Calculated properties

According to r2SCAN, matlockite-type CeOBr has a volume of 22 Å³ per atom. According to r2SCAN+rVV10, cubic YbPbCs2Cl6 [Fm-3m, cubic] has a volume of 33 Å³ per atom. According to HSE06, B2 VRu [Pm-3m] has a volume of 13 Å³ per atom. In the lab, it shows a volume of 13.50 Å³/atom (diffraction). At the r2SCAN level, rhombohedral Pt3Cu3CaO8 [R3, rhombohedral] shows a volume of 12 Å³ per atom. According to r2SCAN, monoclinic V2MnLi2S6 [C2/m, monoclinic] has a volume of 17 Å³ per atom. At the r2SCAN level, ScNi5Si2 [Immm] shows a volume of 12 Å³ per atom. According to PBE0, γ-WAg2O4 [Fd-3m, cubic] has a volume of 15 Å³ per atom. According to r2SCAN+rVV10, rhombohedral Cd2Mg2RbAs3 [R-3m, rhombohedral] has a volume of 26 Å³ per atom. At the HSE06 level, monoclinic ScKBr4 [P2/c, monoclinic] shows a volume of 36 Å³ per atom. At the r2SCAN0 level, tetragonal Ag2Y [I4/mmm, tetragonal] shows a volume of 21 Å³ per atom. According to r2SCAN, monoclinic InAg3F7 [Cm, monoclinic] has a volume of 14 Å³ per atom. At the r2SCAN level, cubic RhHfP [F-43m, cubic] shows a volume of 17 Å³ per atom. At the PBEsol level, orthorhombic Pd5Mg [Cmmm, orthorhombic] (3 GPa) shows a volume of 14 Å³ per atom. At the r2SCAN+U level, monoclinic AlMoO4H2 [P21, monoclinic] shows a volume of 8 Å³ per atom. According to PBEsol, tetragonal SnInRhZr7 [P4/mmm, tetragonal] has a volume of 21 Å³ per atom. According to PBEsol, Ga3Al3P4N2 [P3m1] (-1.2% biaxial strain in the (11-20) plane) has a volume of 17 Å³ per atom. At the r2SCAN+rVV10 level, triclinic C12H20Ca2CuN6O22 [P-1, triclinic] shows a volume of 9 Å³ per atom. At the vdW-DF2 level, orthorhombic MnTbO3 shows a volume of 12 Å³ per atom. Experiment gives it a volume of 11.49 Å³/atom (diffraction). At the r2SCAN level, HfNb3S2 [Pmma] shows a volume of 18 Å³ per atom. According to r2SCAN, InIrO4 [P2/c] has a volume of 12 Å³ per atom. According to r2SCAN+rVV10, rock-salt SnSe has a volume of 27 Å³ per atom. Measurements on SnSe (Fm-3m) find a volume of 27.27 Å³/atom (diffraction). According to PET-MAD-S 1.6 (machine-learned potential), hexagonal SnPtLa [P-6m2, hexagonal] ((11-20) plane strained biaxially by -1.2%) has a volume of 25 Å³ per atom. Experimentally, unstrained SnPtLa (Pnma) has a volume of 23.63 Å³/atom (diffraction). According to MS2, cubic SrSiS3 [Pm-3m, cubic] has a volume of 20 Å³ per atom. At the r2SCAN+U level, 9R-MnBaO3 shows a volume of 13 Å³ per atom. As measured, MnBaO3 (R-3m) has a volume of 12.93 Å³/atom (diffraction). According to r2SCAN+rVV10, triclinic AlCu5O3S [P-1, triclinic] has a volume of 12 Å³ per atom. At the optB88-vdW level, β-AuTi3 [Pm-3n, cubic] shows a volume of 16 Å³ per atom. In experiments on AuTi3 (Pm-3n), the volume is 16.54 Å³/atom (diffraction). At the PBEsol level, NiTaP2 [P63/mmc] shows a volume of 14 Å³ per atom. According to r2SCAN, tetragonal PbTl8 [I4/mmm, tetragonal] has a volume of 30 Å³ per atom. According to r2SCAN, monoclinic CsSiP2O7F [P21, monoclinic] has a volume of 15 Å³ per atom. Experiment gives CsSiP2O7F (P21) a volume of 14.29 Å³/atom (200 K, diffraction). According to PBEsol, cubic AlLiC [F-43m, cubic] has a volume of 10 Å³ per atom. At the r2SCAN level, monoclinic BiSc4SbSe2 [P2/m, monoclinic] shows a volume of 23 Å³ per atom. According to r2SCAN, AcCmV2O8 [I-4m2] has a volume of 15 Å³ per atom.